AtCs2NiO6 (space group #12) by r2SCAN+U → O 2p PDOS per atom integrated over occupied states 4.9, barycentre of the filled part of the O 2p band referenced to the valence band edge E_v -2.05 eV
BiCsNa (space group #2) by r2SCAN+rVV10 → electron effective mass 0.23 m_0
AgAl3Ba2 (space group #8) by r²SCAN → principal component of the electric field gradient at the silver site 9.97 ×10²¹ V/m², quadrupole asymmetry parameter for silver 0.36
LaRu3Ta2 (space group #123) by r²SCAN → shear elastic modulus 74.9 GPa, Young's modulus of elasticity 196 GPa, Poisson's ratio σ 0.31, mass density 12.4 g/cm³, bulk modulus −V(∂P/∂V) 174 GPa, universal anisotropy 0.89
Bi12GeO20 (space group I23) by r²SCAN → average linear thermal expansion coefficient at 100 K 12.0 10⁻⁶/K, average linear thermal expansion coefficient at 200 K 14.9 10⁻⁶/K, average linear thermal expansion coefficient at room temperature 16.0 10⁻⁶/K, average linear thermal expansion coefficient at 400 K 16.5 10⁻⁶/K, average linear thermal expansion coefficient at 500 K 16.7 10⁻⁶/K, average linear thermal expansion coefficient at 700 K 17.0 10⁻⁶/K [lab value: linear thermal expansion coefficient 16.8 10⁻⁶/K (295 K)]
NaYP2S6 (space group P-1) by r²SCAN → principal component of the electric field gradient at the sodium site 0.71 ×10²¹ V/m², quadrupole asymmetry parameter for sodium 0.79, Na quadrupolar coupling magnitude 1.78 MHz, highest NQR transition frequency for Na 0.979 MHz, principal component of the electric field gradient at the yttrium site -4.13 ×10²¹ V/m², quadrupole asymmetry parameter for yttrium 0.85
amorphous Ga2O3, Nb on Ga's site, mean over sites by HSE (remark: this method failed its lab check; a learned potential made the glass; often metastable) → (+1/0) defect level above the top of the valence band 3.80 eV, (+1/0) defect level below the bottom of the conduction band -0.03 eV, (0/−1) defect level above the top of the valence band 4.24 eV, (0/−1) defect level below the bottom of the conduction band -0.47 eV, (+1/−1) defect level above the top of the valence band 3.95 eV, (+1/−1) defect level below the bottom of the conduction band -0.18 eV
MgAl2C2(0001)/Pr2O2Te(101) junction by r2SCAN+rVV10 with HSE06 band edges (remark: 4f levels left out) → valence band lineup (MgAl2C2 measured from Pr2O2Te) 0.151 eV, conduction band lineup (MgAl2C2 measured from Pr2O2Te) 0.430 eV
NbCl4 (space group C2/m) by r2SCAN + spin-orbit coupling (remark: The undoped crystal's own electrons and holes change the coefficient by 10 μV/K or more up to 10¹⁹ per cm³ at 900 K, and the second set's often at heavier doping and lower temperature too. Those values, of which some even have their sign reversed, hang on the gap, and on giving electrons and holes the same relaxation time. r2SCAN usually makes a gap too narrow. HSE06 gives these bands a gap of 2.02 eV; The holes are so heavy that they may hop rather than move in bands, which the calculation assumes) → undoped electrical conductivity over relaxation time at 900 K 0.0048 ×10¹⁸ per Ω m s
pyrochlore Sc2Si2O7 (space group Fd-3m), Si on Sc's site by DD-RSH-CAM → (+1/0) defect level above the top of the valence band 5.51 eV, (+1/0) defect level below the bottom of the conduction band 1.74 eV, (0/−1) defect level above the top of the valence band 6.36 eV, (0/−1) defect level below the bottom of the conduction band 0.89 eV
(001)-oriented O2Pb surface (space group #62), 11.3 Å film by AM05 (remark: doubtful: it includes the strain energy of another functional's geometry) → surface energy γ 1.2 J/m^2
Au3FePd8 (space group #2) by r²SCAN → plasma frequency 5.04 eV, rms Fermi velocity ⟨v_F²⟩^(1/2) 5.26 ×10⁵ m/s, figure of merit ρ_0λ 12.7 ×10⁻¹⁶ Ω m², minimum plasma frequency 4.88 eV, largest principal value of ω_p 5.24 eV, ρλ product along the best axis 12.2 ×10⁻¹⁶ Ω m²
RhPt2Cu (space group P4/mmm) by r²SCAN → density of states at the Fermi level with spin-orbit coupling 0.79 per eV per atom, cohesive energy E_c including the spin-orbit interaction 4.95 eV/atom
Au2Sc2Zn (space group #127) by r²SCAN → Zn quadrupolar coupling magnitude 17.8 MHz, highest NQR transition frequency for Zn 5.35 MHz
C2NbZr (space group #166) by GGA-PBEsol → shear elastic modulus 199 GPa, Young's modulus of elasticity 482 GPa [lab value: Zr0.5Nb0.5C (alloy, Fm-3m): Young's modulus 451 GPa (before irradiation)]
K2LiTe4U (space group #10) by r2SCAN+rVV10 → convex hull distance ΔE_hull 75 meV/atom, cohesive energy (E_coh) 3.51 eV/atom, mass density 5.07 g/cm³, ΔE_f with SOC -1.089 eV/atom